Calculated properties

Ra₂Cu₂AmNbO₈ (P4/mmm, No. 123) by r²SCAN+U => EFG Vzz (Ra) 8.00 ×10²¹ V/m², asymmetry parameter of the electric field gradient at Ra 0.01, EFG Vzz (Cu) -8.31 ×10²¹ V/m², asymmetry parameter of the electric field gradient at Cu 0.02, absolute value of eQV_zz/h at the copper nucleus 44.2 MHz, position of the highest-frequency peak in the copper NQR spectrum 22.1 MHz
Sc₂Ti₂BiSb (I4mm, No. 107) by r2SCAN meta-GGA => N(EF) with SOC 0.64 per eV per atom
Sc₂MnFeSi₂C (Cm, No. 8) by r2SCAN meta-GGA => magnetic moment 0.00 Bohr magnetons per atom
Sr2HfTiO6 (Fm-3m) by r²SCAN + spin-orbit coupling => spin-orbit split-off energy 0.018 eV, spin splitting of the valence band 0.00 meV, k-linear spin-splitting coefficient of the valence band 0.00 eV Å, ΔSO (conduction band) 0.081 eV, spin-orbit-induced spin splitting in the conduction band 0.00 meV
HfCu₉In₂ (R-3m, No. 166) by r2SCAN meta-GGA => EFG Vzz (Hf) 16.6 ×10²¹ V/m², asymmetry parameter of the electric field gradient at Hf 0.00, absolute value of eQV_zz/h at the hafnium nucleus 1353 MHz, position of the highest-frequency peak in the hafnium NQR spectrum 290 MHz, EFG Vzz (In) -0.75 ×10²¹ V/m², asymmetry parameter of the electric field gradient at In 0.00
wolframite-type ScNbO₄ by HSE06 hybrid DFT => calculated band gap Eg 5.13 eV; vs experiment: band gap = 4.8 eV (monoclinic wolframite-type, powder, UV-vis diffuse reflectance)
CuAu₂SbSe₄ (I-4, No. 82) by PET-OMat-S (machine-learned potential) => E_form -0.06 eV/atom
Mo₂Se₃S (P3m1, No. 156), nitrogen substituting for sulfur (NS) by r²SCAN+rVV10 with HSE06 band edges => ε(0/-) − Ev 0.32 eV, Ec − ε(0/-) 0.90 eV
NaRuO2F2 (P21/c) by r2SCAN meta-GGA => E_hull 0.0 meV per atom, atomisation energy per atom 4.40 eV/atom, theoretical density 4.38 g cm⁻³
C₈H₈Br₂O₆ (P2₁/c, No. 14) by r²SCAN+rVV10 => E_hull 161 meV per atom, atomisation energy per atom 4.77 eV/atom, theoretical density 2.30 g cm⁻³
Cs₂IrTe₃O₁₂ (C2/m, No. 12), at 300 K by r2SCAN meta-GGA => phonon frequency below which 50% of the heat is carried 46 cm-1, phonon frequency below which 90% of the heat is carried 176 cm-1
Yb on a BAs (001) substrate by r²SCAN with HSE06 band edges (remark: this method failed a lab check: a barrier's change between two contacts on one III–V crystal; this method failed a lab check: a barrier's change between two nitrides or other such compounds on Si or Ge) => electron injection barrier 1.25 eV, hole injection barrier 0.508 eV
Y₄TeSe₃ (I4/mmm, No. 139) by r²SCAN+rVV10 => E_form -1.87 eV/atom
GdFe4B (P6/mmm) by r2SCAN meta-GGA => maximum local magnetic moment 7.35 μ_B, μ0M 0.20 T, absolute spin polarisation at the Fermi level 19 %, E(lowest non-FM order) − E(FM) -89 meV per magnetic atom
YSbSe₃ (P2₁/m, No. 11), fluorine substituting for selenium (FSe), site 2e at 0.1 0.25 0.66, in the growth that favours it most by r²SCAN+rVV10 with HSE06 band edges => formation energy E_f of the defect with charge +1 for a Fermi level at the top of the valence band 0.48 eV, formation energy E_f of the defect with charge 0 for a Fermi level at the top of the valence band 1.27 eV, formation energy E_f of the defect with charge -1 for a Fermi level at the top of the valence band 2.46 eV
SrHfTe₃ (Pnma, No. 62) by r²SCAN+rVV10 => Fermi-level density of states 0.026 per eV per atom
Sn₉Sb₆OSe₂ (021) (Cm, No. 8) by r2SCAN meta-GGA => surface formation energy 0.31 J/m^2
tetragonal Nb₅Ge₃ by r2SCAN meta-GGA (remark: without LO-TO splitting) => top zone-centre optical mode 318 cm-1
CuSnZn₂O₄ (Imm2, No. 44), at 2 GPa by TASK => DOS within ~0.2 eV of EF 0.245 states/eV per atom
Bi₂Cu₂O₂TeS (P4mm, No. 99), electrons in the conduction band by HSE06 + spin-orbit coupling => thermopower at 600 K for a doping level of 1e+18 cm⁻³ -3 uV/K, thermopower at 600 K for a doping level of 1e+19 cm⁻³ -184 uV/K, thermopower at 600 K for a doping level of 1e+20 cm⁻³ -126 uV/K
NiSbO₂ (C222₁, No. 20), +2% uniaxial strain along [100] by MACE-MPA-0 (machine-learned potential) (remark: doubtful: it relaxed to a cell whose proportions differ from the given one's by over 8%) => frequency of the lowest Γ-point optical mode (negative values denote imaginary frequencies) -120.7 cm-1
La2Ag2In (Cmmm) by r2SCAN meta-GGA => nearest-neighbour spacing d(Ag–Ag) 2.83 Å, nearest-neighbour bond length d(Ag–In) 3.03 Å, nearest-neighbour bond length d(La–Ag) 3.24 Å
TlHg2MnCl8 (P-1) by HSE06 hybrid DFT => calculated minimum direct band gap 2.26 eV, calculated fundamental gap including spin–orbit effects 2.25 eV
TaWSi (P-62m, No. 189) by LAK (remark: doubtful: it includes the strain energy of another functional's geometry) => E_form -0.41 eV/atom
Ba₃Sn₂P₄ (P2₁/c, No. 14), sulfur substituting for phosphorus (SP), site 4e at 0.07 0.68 0.2, in the growth that favours it most by r²SCAN+rVV10 with HSE06 band edges (remark: further charges may be stable) => formation energy E_f of the defect with charge +1 for a Fermi level at the top of the valence band -0.15 eV, formation energy E_f of the defect with charge -1 for a Fermi level at the top of the valence band 2.29 eV
MgV₂O₆ (Amm2, No. 38) by r2SCAN meta-GGA => mean onsite force constant of the magnesium atoms 169 N/m, mean onsite force constant of the vanadium atoms 657 N/m, mean onsite force constant of the oxygen atoms 266 N/m
HfNbTi₂N₄ (Cmmm, No. 65) by DFT (PBEsol) (remark: without LO-TO splitting) => top zone-centre optical mode 634 cm-1
InAl6Sb7 (R3m) by r2SCAN meta-GGA => S-wave velocity of the polycrystalline material 2.636 km/s, Debye temperature from elastic constants 280.0 K
Sr2CoGe2O7 (P-421m) by r²SCAN+U => F_vib(50 K) 63 meV per atom, F_vib(100 K) 61 meV per atom, F_vib(200 K) 49 meV per atom, F_vib(298 K) 29 meV per atom, F_vib(600 K) -69 meV per atom, F_vib(1000 K) -254 meV per atom
SrTiN₂ (R-3m, No. 166) by PET-OMAD-S (machine-learned potential) (remark: without LO-TO splitting) => top zone-centre optical mode 627 cm-1
PbIF (P4/nmm, No. 129) by r²SCAN + spin-orbit coupling => electrical conductivity per relaxation time σ/τ of the undoped material at 900 K 7.1e-05 ×10¹⁸ per Ω m s
diamond-cubic Ge (Fd-3m), Sb on Ge's site next to interstitial O by HSE06 hybrid DFT (remark: shallow levels aren't counted) => q (only stable state) 1 e